DFT results

1. Tl6PtI4 [#229]: r²SCAN+rVV10 calculated density 7.25 g cm⁻³, cohesive energy 2.79 eV atom⁻¹
2. CePO4 [#63]: r²SCAN+U calculated density 4.75 g cm⁻³, E_compound − E_competing phases 21 meV per atom [observed: CePO4 (monazite, P21/c): density = 5.22 g/cm³]
3. LiAgO2 [#12]: HSE06 calculated lowest direct bandgap 2.48 eV
4. In2TeSe [R-3m]: r²SCAN net magnetic moment μ 0.0 μB per atom
5. BiSF [#62]: r²SCAN+rVV10 V/N 19 Å³ per atom
6. Li3BiBr6 [P31m]: HSE06 calculated lowest direct bandgap 4.23 eV
7. NaMnF4 [C2/m], double counting: following, kelvin: 600: PBEsol+DMFT at 600 K percentage of magnetic-ion-derived states at the poorer edge of the DMFT gap E_g, reported as 0 if E_g is zero or set by a wide band 79 %
8. LaSeF [#194]: a symmetry test for piezoelectricity absolute value of the piezoelectric charge constant d_33 along the c axis 0.0 pC/N, maximum electromechanical coupling coefficient k_t² 0.0 %, piezoelectric charge coefficient d_33 along the direction of its maximum 0.0 pC/N, maximum longitudinal piezoelectric constant e_33 0.00 C/m², maximum effective transverse piezoelectric coefficient e31,f 0.00 C/m², maximum piezoelectric voltage constant g_33 0 mV m/N
9. K3SbS4 [#217], start: r²SCAN: G0W0 from r²SCAN smallest direct energy gap from single-shot GW with r²SCAN orbitals and eigenvalues 4.49 eV, energy of the minimum direct gap above E_g in r²SCAN-based G₀W₀ 0.21 eV
10. chalcopyrite AgAlSe2 [#122]: GLLB-SC calculated direct band gap 2.493 eV [observed: band gap = 2.55 eV]
11. LaZn [#221]: PBEsol K_0 53 GPa
12. Nb2FeC [#194]: r²SCAN, from the Fermi surface mean intraband plasma frequency 3.45 eV
13. Mg4Pt5ZnGe5 [Pnma]: r²SCAN calculated E_gap 0.0 eV
14. TlAlTe2 [#140]: HSE06 calculated lowest direct bandgap 1.01 eV
15. half-Heusler HfNiSn [F-43m], +1.2% biaxial strain in the (001) plane: LDA calculated E_gap 0.3 eV [observed: HfNiSn (F-43m): band gap = 0.49 eV (roughly, above 200 K, from the activation of conduction, on a single crystal)]
16. LuCrF6 [Fm-3m]: r²SCAN+U calculated density 4.32 g cm⁻³, E_compound − E_competing phases 35 meV per atom
17. CaO: GW (G0W0 from PBEsol) calculated E_gap 6.0 eV [observed: band gap = 6.9 eV (direct, optical)]
18. ZnTe: HSE06@PBE calculated E_gap 2.3 eV [observed: band gap = 2.26 eV (298 K)]
19. GeSiO4 [#82]: rigid-ion Morse (force field) (remark: doubtful) V/N 19 Å³ per atom
20. ScNbP2Br2 [#6], atomically thin sheet, 1 layer: PBE+D3(BJ) cleavage energy 0.4 J m-2
21. Li3Cu3Mn2O10 [#12]: r²SCAN+U calculated density 4.65 g cm⁻³, E_compound − E_competing phases 56 meV per atom
22. Nb3In [#225]: PET-OMAD-S (machine-learned potential) V/N 18 Å³ per atom [observed: Nb3In (Pm-3n): volume = 18.64 Å³/atom (diffraction)]
23. CaMg2As2 [#164]: HSE06+D3 calculated lowest direct bandgap 2.68 eV, calculated density 3.59 g cm⁻³, E_compound − E_competing phases -115 meV per atom [observed: density = 3.4 g/cm³ (Al2CaSi2 type, X-ray density)]
24. HgIn2O4 [#227]: r²SCAN+rVV10 rigidity modulus 39 GPa, modulus of elasticity 108 GPa